Within r2SCAN+rVV10, Rb2Ce2HfS6 (C2/m, #12) is found to have an energy of formation of -2.03 eV/atom. RbTe (P-62m, #189) was studied in revTPSS (remark: doubtful: it includes the strain energy of another functional's geometry), where its energy of formation equals -0.91 eV/atom. In2BiP (P-4m2) was studied in PBEsol+D3, where its energy of formation equals -0.01 eV/atom. C4F6 (R-3m, #166) was studied in DFT-LDA (remark: doubtful: it includes the strain energy of another functional's geometry), where its energy of formation equals -1.15 eV/atom. C10H12O3N2 (P1, #1) was studied in r2SCAN+rVV10, where its energy of formation equals -0.15 eV/atom. rutile germania was studied in vdW-DF3-opt2, where its energy of formation equals -1.80 eV/atom. As measured, it has a formation enthalpy of -580.1 kJ/mol (298.15 K). CaIn2SnO6 (R3, #146) was studied in r2SCAN+D3(BJ) (remark: doubtful: it includes the strain energy of another functional's geometry), where its energy of formation equals -2.20 eV/atom. Within r2SCAN+rVV10, TlPrS2 (R-3m, #166) is found to have an energy of formation of -1.67 eV/atom. KLaHf2O6 (Amm2, #38) (started as Cm) was studied in DFT (PBEsol), where its energy of formation equals -3.40 eV/atom. Within r2SCAN meta-GGA, La4AuGa (P21/m) is found to have an energy of formation of -0.48 eV/atom. Within PET-OMAD-S (machine-learned potential), ScWN3 (P21/m) is found to have an energy of formation of -1.05 eV/atom. MnCo4Ni4 (I4/mmm) was studied in r2SCAN meta-GGA, where its energy of formation equals -0.02 eV/atom. TaRuAl (I4mm, #107) was studied in r2SCAN meta-GGA, where its energy of formation equals -0.51 eV/atom. Within r2SCAN meta-GGA, La2Ni4AlSn3 (P-4m2, #115) is found to have an energy of formation of -0.57 eV/atom. GeSc2HfO6 (P-6m2, #187) was studied in DFT (PBEsol), where its energy of formation equals -2.84 eV/atom. Within DFT-LDA, Cu2ZnTiS2Se2 (Fmm2) is found to have an energy of formation of -0.69 eV/atom.